Calculated properties

Within r²SCAN+D3(BJ), orthorhombic Sb2Se3 (space group Pnma) (-3% biaxial strain in the (010) plane) is found to have a volume of 26 Å³ per atom. Experimentally, unstrained Sb2Se3 (Pnma) has a volume of 26.92 Å³/atom (diffraction).